PET-OMat-S (machine-learned potential) predicts that tetragonal CoPt$_8$ (I4/mmm) (under 5 GPa) has a lowest optical phonon at the zone centre (negative if imaginary) of 90.55 cm⁻¹.

r²SCAN predicts that Al5Sb3As2 (Cm) (+0.75% biaxial strain in the (001) plane) has a lowest optical phonon at the zone centre (negative if imaginary) of 65.10 cm⁻¹.

MACE-MPA-0 (machine-learned potential) gives monoclinic Zr$_6$InGa$_2$N$_3$ (C2/m) (at the lattice parameters of Zr$_6$AlGa$_2$N$_3$) a lowest optical phonon at the zone centre (negative if imaginary) of 75.64 cm⁻¹.

GFN1-xTB (tight binding) gives GeBi4Te7 (P-3m1) (-3% biaxial strain in the (0001) plane) a lowest optical phonon at the zone centre (negative if imaginary) of -140.3 cm⁻¹.

r²SCAN gives trigonal BeMn$_3$Te$_4$ (P3m1) (remark: not the ground state) a lowest optical phonon at the zone centre (negative if imaginary) of 26.97 cm⁻¹.

PBEsol gives hexagonal HfNi$_2$Ge (P6$_3$/mmc) a lowest optical phonon at the zone centre (negative if imaginary) of 101.6 cm⁻¹, a resistivity from phonons at 300 K (in the basal plane) of 20.55 μΩ cm, a resistivity from phonons at 300 K (along c) of 73.94 μΩ cm, an electron-phonon coupling constant λ of 0.373 and an electrons' mean free path at 300 K of 6.247 nm.

PBEsol predicts that tetragonal RuAl$_2$ (I4/mmm) (uniaxial [001] strain of +2.25%, laterally clamped) has a lowest optical phonon at the zone centre (negative if imaginary) of 236.6 cm⁻¹.

PBEsol predicts that trigonal Ba$_3$SrTa$_2$O$_9$ (P-3m1) ((0001) biaxial strain, ε = -2%) has a lowest optical phonon at the zone centre (negative if imaginary) of -101.2 cm⁻¹, a mean electronic relative permittivity of 4.419, a long-wavelength refractive index (mean over directions) of 2.102 and a birefringence (extraordinary less ordinary index) of -0.080.

PBEsol gives In4Al3P4Bi3 (R3m) a lowest optical phonon at the zone centre (negative if imaginary) of 17.34 cm⁻¹.

PBEsol predicts that 21R-SiC (R3m) has a lowest optical phonon at the zone centre (negative if imaginary) of 122.8 cm⁻¹, a mean electronic relative permittivity of 7.170, a long-wavelength refractive index (mean over directions) of 2.678 and a birefringence (extraordinary less ordinary index) of 0.043. Experimentally, SiC (21-layer polytype, R3m) has a size of the birefringence of 0.0382 (doped, at 584 nm, interference fringes in a prism). Experimentally, SiC (hexagonal, P63mc) has a refractive index of 2.7 (visible light). Experimentally, SiC (phase not stated) has an electronic permittivity of 6.7 (approximate).

HSE06 gives orthorhombic Zr$_2$TaNbGe$_2$ (Immm) ((001) biaxial strain, ε = -1.5%) a lowest optical phonon at the zone centre (negative if imaginary) of 125.3 cm⁻¹.

PBEsol gives trigonal Sn$_2$Ge$_3$C (P3m1) (under biaxial strain of +2.4% in the (10-10) plane, other dimensions fixed) a lowest optical phonon at the zone centre (negative if imaginary) of 45.43 cm⁻¹.